Calculated properties

NiGa2O4 [Imma] by Boltzmann equation in r²SCAN+U (remark: without scattering by spins) → ratio of the largest to the smallest principal lattice thermal conductivity at 300 K in r2SCAN with a Hubbard U correction 1, lattice thermal conductivity along the least conductive direction at 300 K (r2SCAN+U) 35.39 W m⁻¹ K⁻¹, Tr(κph)/3 at 300 K from the phonon Boltzmann equation at the r2SCAN+U level 35.99 W m⁻¹ K⁻¹ [experiment: NiGa2O4 (alloy, Fd-3m): thermal conductivity 9 W/(m K) (film, 50 nm, 295 K, time-domain thermoreflectance)]